DFT-PBEsol gives CoNi3Si8 in Pm-3m a linear CTE α_avg (300 K) of 9.291 ppm/K, a Grüneisen parameter at 300 K of 1.681, an isobaric heat capacity at 300 K of 257.5 J/(mol K) and an entropy at 298.15 K of 240.2 J/(mol K).
PET-OMAD, anharmonic (SCPH), at 300 K, on a structure that the potential relaxed and DFT didn't predicts that Zr2Rh in P6222 (temperature: 300) has a MLIP-based SCPH volume V at T = 300 K of 19.39 A^3/atom and a vibrational entropy at 300 K by SCPH in a learned potential of 120.6 J/(mol K).
r²SCAN, harmonic, at constant volume gives orthorhombic MgCa3Li8F16 in Pmm2 a harmonic vibrational heat capacity at 298 K calculated with r2SCAN of 571 J/(mol K).
PBEsol, quasi-harmonic to first order, at constant pressure, with the electrons' part, if any predicts that rhombohedral Zn3PdMgPr in R3m has an isobaric heat capacity Cp at 300 K (PBEsol) of 150.6 J/(mol K).
DFT-PBEsol predicts that Ti2CN in P4/mmm has a linear CTE α_avg (300 K) of 6.154 ppm/K, a Grüneisen parameter at 300 K of 1.729, an isobaric heat capacity at 300 K of 71.20 J/(mol K) and an entropy at 298.15 K of 52.40 J/(mol K). Experiment gives TiC0.5N0.5 (alloy, Fm-3m) a linear thermal expansion coefficient of 8.8 10⁻⁶/K (298 to 1273 K, high-temperature powder XRD).
PBEsol, quasi-harmonic to first order, at constant pressure gives HoCd in Pm-3m an isobaric heat capacity Cp at 300 K (PBEsol) of 51.4 J/(mol K).
harmonic phonons (r²SCAN+U, with PBEsol+U's Born charges) predicts that monoclinic AlCo2LiO4 in Pc has a mean phonon wavenumber at the r²SCAN+U level of 396 1/cm, a maximum phonon frequency (r2SCAN+U) of 795 1/cm, a vibrational zero-point energy at the r2SCAN+U level of 73.7 meV/atom, a harmonic lattice specific heat at T = 298 K at the r²SCAN+U level of 144.8 J/(mol K), an average vibrational frequency of Li atoms (r2SCAN+U) of 427 1/cm and a 1D u_rms(Li) at 298 K (r2SCAN+U) of 0.102 Å.
PET-MAD, harmonic (on a structure that the potential relaxed and DFT didn't) gives hexagonal AuSrGe in P-6m2 an edge ratio ν_high/ν_low of the lowest-lying vibrational band gap predicted by an ML potential (1 for a gapless spectrum) of 1.29, a zero-point vibrational energy (ZPVE) from a machine-learning interatomic potential of 20.0 meV/atom, a MLIP vibrational entropy S_vib at 298 K of 132.0 J/(mol K) and a MLIP harmonic CV(298 K) of 72.9 J/(mol K).
PET-OMAD-S (machine-learned potential) predicts that tetragonal Ni2LuYSb2 in P-4m2 has a linear CTE α_avg (300 K) of 12.01 ppm/K, a Grüneisen parameter at 300 K of 1.833, an isobaric heat capacity at 300 K of 146.10 J/(mol K) and an entropy at 298.15 K of 214.98 J/(mol K).
DFT-PBEsol predicts that cubic V in Im-3m has a linear CTE α_avg (300 K) of 8.063 ppm/K, a Grüneisen parameter at 300 K of 1.539, an isobaric heat capacity at 300 K of 24.59 J/(mol K) and an entropy at 298.15 K of 30.00 J/(mol K). Experiment gives V (Im-3m) a linear thermal expansion coefficient of 8.3 10⁻⁶/K (bcc, 296 to 373 K), a Grüneisen parameter of 1.324 (derived from tabulated expansion, bulk modulus, density and specific heat), a heat capacity of 24.9 J/(mol K) (298.15 K, evaluated compilation) and a standard entropy of 28.91 J/(mol K) (bcc, 298.15 K).
harmonic phonons (r²SCAN+U, with PBE+U's Born charges) predicts that rhombohedral MnCaO2 in R-3m has a harmonic lattice specific heat at T = 298 K at the r²SCAN+U level of 84.4 J/(mol K).
r²SCAN+rVV10, quasi-harmonic to first order, at constant pressure gives cubic ReCs2Cl6 in Fm-3m a Cp(300 K) from r2SCAN of 222.3 J/(mol K).